Calculated properties

## Y$_4$CdSe$_7$ (space group Cm)
PBEsol results
remark: doubtful
ε(0): 21

## V$_6$Li$_2$O$_{13}$ (space group C2/m)
r2SCAN+U results
mean Bader charge on lithium atoms: 0.92 e
mean Bader charge on vanadium atoms: 2.17 e
mean Bader charge on oxygen atoms: -1.14 e

## Hf$_2$CO$_2$ (space group P2$_1$/m)
r2SCAN+rVV10 results
formation energy: -2.7 eV atom⁻¹

## Al$_2$Ga$_4$O$_9$(100) (space group C2/m)
the study of adsorption in HSE06+D4 (starting from r2SCAN's structures) results
remark: at this coverage
H adsorption energy (HSE06+D4): 1.52 eV

## SrMgPt2In (space group I-4m2)
r²SCAN results
optical absorption per unit volume of a small spherical particle in water between 400 and 700 nm: 23 μm²/μm³
optical absorption per unit volume of a small spherical particle in water between 700 and 1350 nm: 7.8 μm²/μm³

## Nb$_2$SrKO$_6$F (space group Immm)
r²SCAN results
a-axis length: 3.861 angstrom
b-axis lattice constant: 7.683 angstrom
lattice constant c: 22.41 angstrom
measured: a = 3.86, b = 7.693, c = 22.22 Å (298 K, diffraction, on the paper's own axes)

## Li2VSiO5 (space group P4/nmm)
HSE06 results
maximum absolute site-projected moment within V spheres: 0.71 Bohr magnetons
measured: ordered moment = 0.55 μB (powder, for V, 1.5 K, polarised neutron diffraction)

## Sc$_3$P(001) (space group Pnma), 3 Sc termination above P
r²SCAN results
WF: 3.0 eV

## Cd5Ga2Se8 (space group I-4m2)
HSE06 results
computed min. direct gap: 1.78 eV

## CdSnGe2O6 (space group R3)
LDA results
directional harmonic mean hole mass ⟨1/m$_h$*⟩⁻¹: 1.113 m0

## SnRh$_5$Sc$_6$ (space group Immm)
r²SCAN results
imaginary part of the interband dielectric function at 0.5 eV: 144
imaginary part of the interband dielectric function at 0.75 eV: 58
imaginary part of the interband dielectric function at 1 eV: 27
imaginary part of the interband dielectric function at 1.25 eV: 16
imaginary part of the interband dielectric function at 1.5 eV: 12
imaginary part of the interband dielectric function at 2 eV: 7.0

## MoV$_2$O$_8$ (space group C2/m)
r²SCAN results
magnitude of the Mo quadrupole coupling constant: 3.46 MHz
max. NQR freq. (Mo): 0.984 MHz

## PdNiMnSe$_6$ (space group P312)
r2SCAN+rVV10 results
remark: not the ground state
density of electronic states g(E) within roughly 0.2 eV on either side of the Fermi level: 0.322 states/eV per atom
spin polarization near E$_F$: 22.53 %
maximum local spin moment: 3.288 Bohr magnetons

## Cu$_3$Ge$_{18}$O$_{32}$ (space group Pm), wavelength: 555, thickness: 200
r²SCAN results
smallest eigenvalue of the plasma frequency tensor: 0.22 eV
principal plasma energy ratio ħω_p,mid/ħω_p,max: 0.61
optical reflectance for 555 nm light: 16 %
−ε$_1$/ε$_2$ at 555 nm: 0.00
CIE 1976 lightness (L*): 47
a*: 7

## ScSeO$_4$H (space group P$\bar{1}$)
r²SCAN results
nearest-neighbour bond length d(H–O): 0.97 angstrom
nearest-neighbour bond length d(Se–O): 1.67 angstrom
nearest-neighbour bond length d(Sc–O): 2.05 angstrom

## Ga$_8$NiZr$_2$ (space group P4/mmm)
r²SCAN results
elastic stiffness C11: 173 GPa
elastic stiffness C12: 58.4 GPa
elastic stiffness C13: 87.8 GPa
elastic stiffness C33: 164 GPa
elastic stiffness C44: 39.6 GPa
elastic stiffness C66: 50.3 GPa